{"formula": "Ni2TiAl", "sg": "Fm-3m", "xc": "PBEsol, quasi-harmonic to first order, at constant pressure", "heat capacity at constant pressure at 300 K by PBEsol [J/(mol K)]": 95.2}
{"formula": "skutterudite-type NiP3", "xc": "r2SCAN, quasi-harmonic to first order, at constant pressure, with the electrons' part, if any", "heat capacity at constant pressure at 300 K by r2SCAN [J/(mol K)]": 86.8}
{"formula": "BiTlS2", "sg": "R-3m", "xc": "PBEsol", "lowest optical phonon at the zone centre (negative if imaginary) [cm⁻¹]": 43.04, "mean linear thermal expansion coefficient at 300 K [10⁻⁶/K]": 19.26, "mean Grüneisen parameter at 300 K": 1.804, "heat capacity at constant pressure at 300 K [J/(mol K)]": 99.32, "entropy at 298.15 K [J/(mol K)]": 178.96}
{"formula": "zircon-type VLuO4", "sg": "I4_1/amd", "xc": "PBEsol", "lowest optical phonon at the zone centre (negative if imaginary) [cm⁻¹]": 89.90, "mean linear thermal expansion coefficient at 300 K [10⁻⁶/K]": 3.868, "mean Grüneisen parameter at 300 K": 0.694, "heat capacity at constant pressure at 300 K [J/(mol K)]": 112.20, "entropy at 298.15 K [J/(mol K)]": 122.40, "measured": "linear thermal expansion coefficient = 6.34 10⁻⁶/K (zircon, 298 to 1273 K, average over axes, high-temperature XRD)"}
{"formula": "BaCsSb", "sg": "P6_3/mmc", "case": "element: Ba", "xc": "r2SCAN+rVV10, harmonic", "ratio of the lowest phonon gap's upper edge to its lower (1 if there is no gap) by r2SCAN": 1, "zero-point energy by r2SCAN [meV per atom]": 12.7, "vibrational entropy at 298 K by r2SCAN [J/(mol K)]": 163.5, "mean frequency of Ba's vibrations by r2SCAN [cm⁻¹]": 70, "mean force constant of Ba by r2SCAN [N/m]": 44, "root-mean-square displacement of Ba along one axis at 0 K by r2SCAN [Å]": 0.0453}
{"formula": "AlZrNi2", "sg": "Fm-3m", "xc": "PBEsol, quasi-harmonic to first order, at constant pressure", "heat capacity at constant pressure at 300 K by PBEsol [J/(mol K)]": 97.2}
{"formula": "In4IrCa", "sg": "Pmma", "xc": "PBEsol, quasi-harmonic to first order, at constant pressure, with the electrons' part, if any", "heat capacity at constant pressure at 300 K by PBEsol [J/(mol K)]": 149.4}
{"formula": "K2Ga2As2O7", "sg": "P-3m1", "xc": "a learned potential, harmonic, at constant volume, on a structure that the potential relaxed and DFT didn't", "harmonic heat capacity at 298 K by a learned potential [J/(mol K)]": 252}
{"formula": "CuNiO2", "sg": "P3121", "xc": "a learned potential, harmonic, at constant volume, on a structure that the potential relaxed and DFT didn't", "harmonic heat capacity at 298 K by a learned potential [J/(mol K)]": 80.0}
{"formula": "Na3BeF5", "sg": "P4/nmm", "xc": "a learned potential, harmonic, at constant volume, on a structure that the potential relaxed and DFT didn't", "harmonic heat capacity at 298 K by a learned potential [J/(mol K)]": 182.7}
{"formula": "LiRbSiO3", "sg": "Cc", "xc": "a learned potential, harmonic, on a structure that the potential relaxed and DFT didn't", "ratio of the lowest phonon gap's upper edge to its lower (1 if there is no gap) by a learned potential": 1.03, "zero-point energy by a learned potential [meV per atom]": 78.9, "vibrational entropy at 298 K by a learned potential [J/(mol K)]": 118.8}
{"formula": "HfTa3C4", "sg": "Pm-3m", "xc": "PBEsol", "mean linear thermal expansion coefficient at 300 K [10⁻⁶/K]": 5.175, "mean Grüneisen parameter at 300 K": 1.841, "heat capacity at constant pressure at 300 K [J/(mol K)]": 148.96, "entropy at 298.15 K [J/(mol K)]": 158.16}
{"formula": "Al2Au2La", "sg": "I4/mmm", "case": "element: Au", "xc": "PBEsol, harmonic, at constant volume", "harmonic heat capacity at 298 K by PBEsol [J/(mol K)]": 117.5}
{"formula": "rock-salt KI", "xc": "PET-OMAD-S (machine-learned potential)", "mean linear thermal expansion coefficient at 300 K [10⁻⁶/K]": 39.87, "mean Grüneisen parameter at 300 K": 1.486, "heat capacity at constant pressure at 300 K [J/(mol K)]": 51.98, "entropy at 298.15 K [J/(mol K)]": 109.92, "measured": "linear thermal expansion coefficient = 42.6 10⁻⁶/K (313 K), Grüneisen parameter = 1.45 (NaCl structure, 298 K, thermodynamic), heat capacity = 52.8 J/(mol K) (300 K), standard entropy = 106 J/(mol K) (298 K)"}
{"formula": "BiNaCs2F6", "sg": "Fm-3m", "xc": "a learned potential, harmonic, on a structure that the potential relaxed and DFT didn't", "ratio of the lowest phonon gap's upper edge to its lower (1 if there is no gap) by a learned potential": 1.12, "zero-point energy by a learned potential [meV per atom]": 29.7, "vibrational entropy at 298 K by a learned potential [J/(mol K)]": 383}
{"formula": "B1 RbF", "xc": "PBEsol", "mean linear thermal expansion coefficient at 300 K [10⁻⁶/K]": 34.53, "mean Grüneisen parameter at 300 K": 1.657, "heat capacity at constant pressure at 300 K [J/(mol K)]": 50.60, "entropy at 298.15 K [J/(mol K)]": 80.82, "measured": "linear thermal expansion coefficient = 34 10⁻⁶/K (NaCl structure, 298 K, dilatometer), Grüneisen parameter = 1.4 (298 K, thermodynamic Grüneisen parameter), heat capacity = 50.51 J/(mol K) (298.15 K), standard entropy = 75.3 J/(mol K) (rock-salt, 298 K)"}